Computed values

Within HSE06, CsZn4BiAs2 (P4/mmm) (at 0.5 GPa) is found to have a lowest optical phonon at the zone centre (negative if imaginary) of -40.29 cm⁻¹.

Within PBEsol, SrRhP (P-6m2) is found to have a lowest optical phonon at the zone centre (negative if imaginary) of 106.5 cm⁻¹.

Within r2SCAN, trigonal lithium niobate is found to have a lowest optical phonon at the zone centre (negative if imaginary) of 156.1 cm⁻¹, a mean lattice thermal conductivity at 300 K of 4.475 W/(m K), a lattice thermal conductivity across the c axis at 300 K of 4.019 W/(m K), a lattice thermal conductivity along the c axis at 300 K of 5.387 W/(m K) and a mean lattice thermal conductivity at 300 K with a single isotope of each element of 4.482 W/(m K). In experiments on it, the thermal conductivity is 4.434 W/(m K) (295 K), the thermal conductivity is 4.5 W/(m K) (single crystal, in the basal plane, 300 K) and the thermal conductivity is 4.4 W/(m K) (single crystal, along c, 300 K).

Within r2SCAN, trigonal In₂Al₄N₅P (P3m1) is found to have a lowest optical phonon at the zone centre (negative if imaginary) of 51.03 cm⁻¹.

Within r2SCAN, Rh2CdZn3 (Cmmm) is found to have a lowest optical phonon at the zone centre (negative if imaginary) of 102.2 cm⁻¹.

tetragonal ZnTl₂ (I4/mcm) (fixed ZnIn₂ cell) was studied in PBEsol, where its lowest optical phonon at the zone centre (negative if imaginary) equals 39.73 cm⁻¹.

L12 Fe3Ga (Pm-3m) was studied in PET-OMat-S (machine-learned potential), where its lowest optical phonon at the zone centre (negative if imaginary) equals 181.1 cm⁻¹.

hexagonal Ti₄Al₃ (P6/mmm) (shear strain of +3% between the [11̄00] and [0001] directions) was studied in PBEsol, where its lowest optical phonon at the zone centre (negative if imaginary) equals 159.7 cm⁻¹.

Within r2SCAN, rhombohedral zinc silicon arsenide (R3m) (at p = 6 GPa) is found to have a lowest optical phonon at the zone centre (negative if imaginary) of 60.65 cm⁻¹.

orthorhombic AgSn₄ (Ccce) was studied in r2SCAN, where its lowest optical phonon at the zone centre (negative if imaginary) equals 24.82 cm⁻¹.

orthorhombic ordered Ta₁.₅Nb₀.₅WAg (Pmm2) was studied in PBEsol, where its lowest optical phonon at the zone centre (negative if imaginary) equals 57.96 cm⁻¹, its electron-phonon coupling constant λ equals 0.677 and its electrons' mean free path at 300 K equals 3.522 nm.

Within PBEsol, HfGeO4 (Pmn21) (on the lattice of HfZrO4) is found to have a lowest optical phonon at the zone centre (negative if imaginary) of 37.45 cm⁻¹, a mean electronic relative permittivity of 6.324 and a long-wavelength refractive index (mean over directions) of 2.515.

triclinic ordered Ta₀.₅Nb₀.₅WMo₄ (P1̄) (+2.4% biaxial strain parallel to (100), zero out-of-plane strain) was studied in PBEsol, where its lowest optical phonon at the zone centre (negative if imaginary) equals 113.8 cm⁻¹.

Within PET-OMAD-S (machine-learned potential), tetragonal SrZnAsF (P4/nmm) (fixed BaZnAsF cell) is found to have a lowest optical phonon at the zone centre (negative if imaginary) of 44.67 cm⁻¹.

Within MACE-MPA-0 (machine-learned potential), monoclinic Ba₂Bi₂O₂Se₃ (C2/m) is found to have a lowest optical phonon at the zone centre (negative if imaginary) of 46.72 cm⁻¹.

tetragonal LaEr₂Ga (P4/mmm) was studied in MACE-MPA-0 (machine-learned potential), where its lowest optical phonon at the zone centre (negative if imaginary) equals 61.24 cm⁻¹.

Within PBEsol, Sr2Ru2NiIrAs4 (C222) is found to have a lowest optical phonon at the zone centre (negative if imaginary) of 45.91 cm⁻¹.

Within vdW-DF3-opt2, hexagonal-diamond germanium (uniaxial strain ∥ [11̄00]: +2%, transverse dimensions constant) is found to have a lowest optical phonon at the zone centre (negative if imaginary) of 42.21 cm⁻¹.

Within CHGNet 0.3.0 (machine-learned potential), orthorhombic Sr₂CoO₃ (Immm) (fixed Ca₂CoO₃ cell) is found to have a lowest optical phonon at the zone centre (negative if imaginary) of 97.48 cm⁻¹.

orthorhombic Au₃Sn (Pmmn) was studied in MACE-MPA-0 (machine-learned potential), where its lowest optical phonon at the zone centre (negative if imaginary) equals 15.94 cm⁻¹.

rhombohedral Sc₄Ir₂Pt (R3̄m) was studied in MACE-MPA-0 (machine-learned potential), where its lowest optical phonon at the zone centre (negative if imaginary) equals 81.03 cm⁻¹.

rock-salt PbSe (Fm-3m) (-3.6% uniaxial strain along [111]) was studied in PBEsol, where its lowest optical phonon at the zone centre (negative if imaginary) equals 50.74 cm⁻¹.

Within PBEsol, hexagonal Zr₃C₂P (P6₃/mmc) is found to have a lowest optical phonon at the zone centre (negative if imaginary) of 85.69 cm⁻¹, a resistivity from phonons at 300 K (in the basal plane) of 19.25 μΩ cm, a resistivity from phonons at 300 K (along c) of 70.37 μΩ cm, an electron-phonon coupling constant λ of 0.384 and an electrons' mean free path at 300 K of 6.944 nm.

Within r2SCAN, monoclinic CaPdGa (P2₁/c) is found to have a lowest optical phonon at the zone centre (negative if imaginary) of 37.83 cm⁻¹.